compound	symmetry	case	functional	remark	result	measured
hexagonal AlPdY	P6̄2m	-	DFT (PBE)	-	crystallographic density D_x 6.11 g/cm³; formation energy with respect to competing phases 11 meV per atom; cohesive energy 4.65 eV/atom; density of states at the Fermi level 0.73 per eV per atom	-
AlAs₂B	P4̄m2	-	DFT (PBEsol)	-	calculated bandgap energy 0.6 eV	-
Os₂WZn	Fm3̄m	-	DFT (r2SCAN)	-	total magnetic moment per atom 0.0 μB per atom	-
delafossite cuprous aluminate	R3̄m	(0001) biaxial strain, ε = +0.5%	PBEsol+D3	-	volume 10 A^3/atom	unstrained CuAlO2 (R-3m): volume = 10.04 Å³/atom (diffraction)
beta′-AgCd	-	+2.4% axial strain in the [111] direction	PET-OMAD-S (machine-learned potential)	-	volume 18 A^3/atom	unstrained AgCd (Pm-3m): volume = 18.46 Å³/atom (diffraction)
cubic K2TeBr6	Fm-3m	-	hybrid DFT (HSE06)	-	calculated E_g^dir 2.73 eV	-
tetragonal thallium monoselenide	I4/mcm	temperature: 300, carriers: electrons, doping: 19	DFT (r2SCAN)	-	electron drift mobility along the second-best axis at T = 300 K from AMSET 144 cm2/V·s; σ (AMSET, n_e = 10¹⁹ cm⁻³, T = 300 K) 434 S/cm; CBM deformation potential E_def 0.9 eV	-
F₁₂V₅	C2	-	hybrid DFT (HSE06)	-	E_g^HSE06 1.23 eV	-
GePt₂SiTi₂	P4̄m2	-	PET-OMAD-S (machine-learned potential)	-	softest optical mode frequency at q = 0 (negative if unstable) 104.9 cm-1	-
alpha-cesium lead triiodide	Pm3̄m	-	r²SCAN+rVV10	-	m_h* along the heaviest direction 0.15 m_e; splitting between the top two valence bands at the VBM 1.09 eV; minimum interband spacing to the next-higher band over near-edge electron states 0.00 eV; minimum VB1–VB2 splitting over states near the VBM 0.99 eV	-
hexagonal rhenium diboride	-	-	DFT (r2SCAN)	-	lattice constant a 2.904 Å; c-axis lattice parameter 7.457 Å; crystallographic density D_x 12.68 g/cm³; average distance from each atom to its closest neighbor 1.956 Å	a = 2.9, c = 7.478 Å (hexagonal, powder), density = 12.7 g/cm³
Cd5Se2Te3	I-4m2	(100) surface, 6.7 Å film	PBEsol+D3	-	surface EA 3.9 eV	-
Fe₅La₂Ni₁₂	R32	-	DFT (r2SCAN)	-	maximum local moment m_max 3.00 Bohr magnetons; magnetization 0.93 T; Fermi-level spin polarization magnitude 61 %; E(lowest non-FM order) − E(FM) 52 meV per magnetic atom	-
Co₃TaTi₂	Cm	-	DFT (LDA)	doubtful: it includes the strain energy of another functional's geometry	ΔE_f -0.2 eV/atom	-
CuLiMnSe₂	Fdd2	-	DFT (r2SCAN)	-	maximum altermagnetic spin splitting 0.33 eV; average AM spin splitting 0.074 eV; energy gain of the most stable altermagnetic configuration over the lowest non-altermagnetic one 43.7 meV per magnetic atom	-
GeN₂U₂	I4/mmm	-	DFT (r2SCAN)	the crystal is unstable	exothermicity of the reaction with ice 2.86 eV per molecule	-